crystal & symmetry & experiment & theory & result \\
\hline
α-RbN$_3$ & I4/mcm & - & hybrid DFT (HSE06) & calculated E$_g$ (direct) 5.54 eV \\
Ba$_2$NbSbO$_6$ & R3 & - & DFT (PBE) & calculated E$_g$ (direct) 2.75 eV \\
Mn2FeCl6 & Pnnm & - & r2SCAN+U & calculated E$_g$ (direct) 3.28 eV \\
LiFePO4 & Pnma & - & r2SCAN+U & calculated E$_g$ (direct) 3.46 eV \\
rubidium cobalt fluoride (RbCo$_2$F$_7$) & P4/mbm & - & DFT (r2SCAN) & calculated E$_g$ (direct) 1.03 eV \\
copper gold sulfide (CuAuS) & Cmcm & - & hybrid DFT (HSE06) & calculated E$_g$ (direct) 1.18 eV; calculated density 7.40 g/cc \\
PbCdOCl$_2$ & C2/m & - & hybrid DFT (HSE06) & calculated E$_g$ (direct) 3.83 eV; calculated density 5.95 g/cc; energy above the convex hull of competing phases 10 meV/atom \\
TeCl & R$\bar{3}$m & - & hybrid DFT (HSE06) & calculated E$_g$ (direct) 1.38 eV \\
lithium tantalum oxide (Li$_3$TaO$_4$) & I$\bar{4}$2m & Li3TaO4 (alloy, Fm-3m): smallest direct gap 4.95 eV (diffuse reflectance) & hybrid DFT (HSE06) & calculated E$_g$ (direct) 7.30 eV; calculated density 4.83 g/cc; energy above the convex hull of competing phases 55 meV/atom \\
zinc beryllium telluride (ZnBeTe$_2$) & P$\bar{4}$m2 & - & hybrid DFT (HSE06) & calculated E$_g$ (direct) 2.79 eV \\
barium platinum selenide (BaPtSe$_6$) & R$\bar{3}$ & - & hybrid DFT (HSE06) & calculated E$_g$ (direct) 1.42 eV \\
strontium lutetium oxide (SrLu$_2$O$_4$) & Pnma & - & r2SCANh & calculated E$_g$ (direct) 5.03 eV; calculated density 8.58 g/cc; energy above the convex hull of competing phases -26 meV/atom \\
thenardite (Na2SO4) & Fddd & - & DFT (PBE) & calculated E$_g$ (direct) 4.98 eV \\
chalcopyrite LiGaTe2 & I-42d & band gap 2.41 eV (chalcopyrite, single crystal, 298 K) & HSEsol & calculated E$_g$ (direct) 2.64 eV; calculated band gap with SOC 2.21 eV; calculated density 4.74 g/cc; energy above the convex hull of competing phases -24 meV/atom \\
SrVHO$_2$ & P4/mmm & - & r2SCAN+rVV10 & calculated E$_g$ (direct) 0.50 eV \\
sodium niobium fluoride (Na$_2$NbF$_6$) & P4$_2$/mnm & - & DFT (r2SCAN) & calculated E$_g$ (direct) 0.88 eV \\